Calculated properties

PW91 run on 2H-aluminium nitride, (0001)-plane biaxial strain: -2.25%, cell clamped out of plane finished: m_h* (harmonic average over directions) = 0.807 m0
r²SCAN+rVV10 run on tetragonal CuBa₂LiTe₄ in P4̄m2 finished: E_f = -1.24 eV/atom
DFT (PBE) run on rhombohedral dirhodium trioxide (Rh₂O₃) in R3̄c, under biaxial strain of -0.75% in the (101̄0) plane finished: theoretical band gap = 0.52 eV; vs expt.: unstrained Rh2O3 (I, R-3c): band gap 1.4 eV
DFT (r2SCAN) run on Al2VO4(PO4) in P1 finished: high-frequency dielectric constant = 2.58, min ω_opt(Γ) = 64 cm⁻¹, highest optical phonon frequency for q → 0 including the nonanalytic term = 1237 cm⁻¹
r²SCAN+rVV10 run on rhombohedral Ca₅Se₄I₂ in R3m finished: ρ = 3.96 g/cm³, formation energy with respect to competing phases = 27 meV per atom, cohesive energy = 4.43 eV/atom
r²SCAN, of the electrons alone, at long wavelengths run on orthorhombic magnesium molybdate (MgMoO₄) in Cmcm finished: refr. index = 1.798, double refraction = 0.039; vs expt.: MgMoO4 (C2/m): refractive index 1.82 (powder, at 589 nm, least principal value, grain immersion in white light)
DFT (PBEsol) run on Mn2CuCoGe2 in P-6m2 finished: theoretical band gap = 0.00 eV
DFT (r2SCAN) run on orthorhombic Co₃Cu₃O₈ in Imm2 finished: cell volume per atom = 9.6 Å³/atom
hybrid DFT (HSE06) run on monoclinic Ge₂RuI₆ in P2/m finished: theoretical smallest valence-to-conduction band separation at the same k-point = 1.24 eV
DFT (r2SCAN) run on monoclinic Sn₄Cu₃Au₄Pd in C2/m, neutral tin-on-copper antisite (SnCu) (site 1 of 3), 36 atoms per supercell, pure elements as reference (remark: doubtful) finished: E_f = 0.82 eV
vdW-DF run on NiSi2 in Fm-3m, -1.5% uniaxial strain along [001] finished: cell volume per atom = 14.3 Å³/atom; vs expt.: unstrained NiSi2 (Fm-3m): volume 13.17 Å³/atom (diffraction)
HSE06@PBE run on B3 aluminium arsenide finished: theoretical band gap = 2.09 eV; vs expt.: band gap 2.2 eV (zinc blende, 300 K)
DFT (r2SCAN) run on monoclinic TaSbO₄ in Cc finished: net spin moment = 0.00 μB/atom
DFT (r2SCAN) run on rhombohedral ThGe₂O₆ in R32 finished: ρ = 7.66 g/cm³, formation energy with respect to competing phases = 259 meV per atom, cohesive energy = 5.77 eV/atom
DFT (PBEsol) run on cubic lanthanum dihydride, (001)-plane biaxial strain: +3%, cell clamped out of plane finished: wavenumber of the lowest-lying optical phonon at the Brillouin zone centre (negative if imaginary) = 769.7 cm⁻¹, phonon-limited in-plane resistivity ρ_ab at 300 K = 19.13 μΩ·cm, phonon-induced electrical resistivity in the c direction at 300 K = 17.63 μΩ·cm, electron-phonon coupling parameter = 0.204, electron MFP at 300 K = 9.603 nm; vs expt.: unstrained LaH2 (Fm-3m): resistivity 30 μΩ cm (295 K)
r²SCAN+rVV10 run on K2TcBr6 in P4/mnc finished: cell volume per atom = 30.1 Å³/atom
BLYP run on LiIrAl2 in Fm-3m finished: mean density of states in a window of roughly ±0.2 eV centred on E_F = 0.399 states/eV per atom, average v_F = 7.740 10⁵ m/s
DFT (r2SCAN) run on tetragonal AlReGe in I4mm finished: cell volume per atom = 14.2 Å³/atom
RPBE run on C15b Ni₄MgLa(100) finished: ΔE_C (RPBE) = 2.03 eV
r²SCAN+rVV10, an upper bound run on orthorhombic NbI₂Cl₃ in C222₁ finished: E_nonpolar − E_polar = 0.0 meV per atom, polarisation switching energy barrier E_b = 0.0 meV per atom
r²SCAN+rVV10 run on tetragonal TaPrNaKO₅ in P4/nmm finished: incompressibility = 86 GPa
r²SCAN+rVV10 run on β-diboron trioxide finished: cell volume per atom = 7.4 Å³/atom; vs expt.: B2O3 (P3121): volume 9.05 Å³/atom (diffraction)
PBEsol, harmonic run on cubic cesium hexachloroprotactinate(IV) (Cs₂PaCl₆) in Fm3̄m, element: Cs finished: lowest ω_opt(Γ) (PBEsol, negative if imaginary) = 20 cm⁻¹, highest Γ-point phonon frequency without LO-TO splitting (PBEsol) = 301 cm⁻¹, PBEsol frequency of the softest cell-doubling mode (negative values denote imaginary modes) = 19 cm⁻¹, GGA-PBEsol frequency of the leading phonon instability (negative, 0 if absent) = 0 cm⁻¹, highest phonon frequency calculated with PBEsol = 301 cm⁻¹, ⟨ω_ph⟩ from PBEsol = 110 cm⁻¹
DFT (PBE) run on PdF2 in Fd-3m finished: cell volume per atom = 18.9 Å³/atom; vs expt.: PdF2 (P42/mnm): volume 13.64 Å³/atom (diffraction)
DFT (PBEsol) run on tetragonal Ir₂NaSi₂ in I4/mmm finished: theoretical band gap = 0.00 eV
LDA (VWN) run on Ti₂CGe MAX phase in P6₃/mmc, uniaxial strain ∥ [0001]: +0.75% (remark: doubtful) finished: mean density of states in a window of roughly ±0.2 eV centred on E_F = 0.397 states/eV per atom
r²SCAN+rVV10 run on monoclinic TiPoI₈ in C2 finished: theoretical smallest valence-to-conduction band separation at the same k-point = 1.34 eV
DFT (PBEsol) run on Pt7Cu in Fm-3m finished: mean density of states in a window of roughly ±0.2 eV centred on E_F = 1.173 states/eV per atom
DFT (r2SCAN) run on monoclinic YNaK₂F₆ in P2₁/c finished: E_f = -3.58 eV/atom
MACE-MPA-0 (machine-learned potential) run on rhombohedral Hf₂CO in R3̄m finished: wavenumber of the lowest-lying optical phonon at the Brillouin zone centre (negative if imaginary) = 95.33 cm⁻¹
PET-MAD-S 1.6+D3(BJ) (machine-learned potential) run on 3R-MoSSe in R3m, sheet, 2 layers finished: cleavage energy = 0.49 J/m²
GFN1-xTB (tight binding) run on tetragonal B₂NAs in P4̄m2, (001)-plane biaxial strain: +2%, cell clamped out of plane finished: E_strain = 11.77 meV per atom, avg. in-plane stress (+ = tension) = 9.364 GPa